- hexagonal Pt2Si3 (P63/mmc, #194): r2SCAN volume per atom 15.9 Å3/atom
- monoclinic CaSn5Te6 (C2/m, #12): r2SCAN+rVV10 volume per atom 32.0 Å3/atom
- orthorhombic Fe2IrB (Cmcm, #63): r2SCAN volume per atom 10.8 Å3/atom
- Ga2NbO5 (P-1): r2SCAN volume per atom 12.3 Å3/atom
- Ti2Ga0.75Sn0.25C (P63/mmc, #194), random solid solution: r2SCAN volume per atom 13.9 Å3/atom
- cubic PtRhCu2 (Fm-3m, #225): r2SCAN volume per atom 13.3 Å3/atom
- orthorhombic La2InBi (Cmcm, #63): r2SCAN+rVV10 volume per atom 35.0 Å3/atom
- Zr3Ta6BC2 (C2/m): HSE12s volume per atom 16.5 Å3/atom
- rhombohedral La2AsTe (R-3m, #166), -1% equibiaxial strain in (11-20): r2SCAN volume per atom 31.6 Å3/atom
- orthorhombic In6AlGaSb8 (Amm2, #38): r2SCAN volume per atom 33.6 Å3/atom
- cubic ScNbCr4 (F-43m, #216): r2SCAN volume per atom 14.9 Å3/atom
- monoclinic MnCuSn2S6 (Pm, #6): rev-vdW-DF2 volume per atom 22.8 Å3/atom
- orthorhombic Sr2Ga2F10·H2O (Cmce, #64): r2SCAN volume per atom 12.0 Å3/atom; vs experimental value: volume 12.03 Å³/atom (295 K, diffraction)
- orthorhombic WPt2Cu (Pmmm, #47): r2SCAN+D3(BJ)-ATM volume per atom 14.3 Å3/atom
- monoclinic Cu4ZnHgGe2S2Se6 (Cm, #8), +3% equibiaxial strain in (001): GAM volume per atom 24.8 Å3/atom
- tetragonal YTiGe (I4/mmm, #139): r2SCAN volume per atom 21.2 Å3/atom; vs experimental value: volume 20.85 Å³/atom (diffraction)